1. Ga4Se3S2 (C2/m): LDA density of states within about 0.2 eV of the Fermi level 0.201 states/eV per atom
2. Cu₂CdSnTe₄ (I4̄2m, #121): MACE-MPA-0 (machine-learned potential) volume 31.2 Å³ per atom
3. ZnInGaO₄ (R3m, #160), Zn vacancy migration, ion charge: 2, path: the easiest: r²SCAN on a learned potential's paths migration barrier 1.12 eV
4. Pd₈Ge (I4/mmm, #139): PET-MAD-S 1.6 (machine-learned potential) bulk modulus 163 GPa
5. Cu₆CoSnS₈ (F4̄3m, #216): r2SCAN magnetisation 0.063 T, spin polarisation at Fermi level 15 %
6. Sr2LaSbO6 (P21/c), at 600 K: r2SCAN lattice thermal conductivity 1.4 W/(m K), isotopically pure lattice thermal conductivity 1.4 W/(m K), lattice thermal conductivity in 100 nm grains 1.3 W/(m K), lattice thermal diffusivity 0.54 mm²/s, isochoric heat capacity 2.60 MJ/(m³ K), heat capacity weighted anharmonic linewidth percent of frequency 7.5
7. LiCoMnO₄ (P4₃22, #95): r2SCAN bulk modulus 161 GPa
8. La₂PtP (R3̄m, #166): r²SCAN+rVV10 permittivity at 633 nm (ε1) 12, permittivity at 633 nm (ε2) 7.7
9. LuScO₃ (Pnma, #62), conduction-band electrons: HSE06 with spin–orbit coupling Seebeck coefficient at 600 K (doping 1e+18 per cm³) -787 μV/K, Seebeck coefficient at 600 K (doping 1e+19 per cm³) -589 μV/K, Seebeck coefficient at 600 K (doping 1e+20 per cm³) -392 μV/K, Seebeck coefficient at 600 K (doping 1e+21 per cm³) -210 μV/K
10. hcp erbium(0001) grown on body-centered cubic tungsten(100), lattice match 4: r²SCAN+rVV10 work of separation 4.28 J/m², shortest distance across 2.89 Å, contact potential -1.08 eV
11. zinc-blende CdSe (F-43m): HSE06+D3 calculated band gap 1.58 eV; vs experiment: band gap 1.7 eV (sphalerite, 300 K, direct)
12. wurtzite InAs (P63mc): r²SCAN with spin–orbit coupling r2SCAN gap with the coupling 0.10 eV; vs experiment: InAs (wurtzite, P63mc): band gap 0.44 eV (nanostructure, 300 K, polarized photocurrent spectroscopy)
13. MnPd₃Ga₂ (P2/m, #10): r2SCAN electrons per atom (filled shells, Ga 4p) 2.3, band centre from the Fermi level (filled shells, Ga 4p) -4.07 eV
14. Na₂LiIrO₄ (P2/m, #10): r2SCAN mean Bader charge (Na) 0.87 e, mean Bader charge (Li) 0.90 e, mean Bader charge (Ir) 1.93 e, mean Bader charge (O) -1.14 e
15. Ni₂RhSe₂ (P1̄, #2): r2SCAN calculated band gap 0.00 eV
16. La₄IrSn₃ (Pmm2, #25): r2SCAN states at the Fermi level 0.80 per eV per atom